Calculated properties

When NpCr2Si2C (P4/mmm, No. 123) is calculated with r2SCAN meta-GGA, the net spin moment is 1.20 μ_B/atom. We ran r2SCAN+D3(BJ) on C6H8N2O2 (P21/c) and found that its V/N is 8.4 Å^3/atom. Experiment gives it a volume of 8.64 Å³/atom (173 K, diffraction).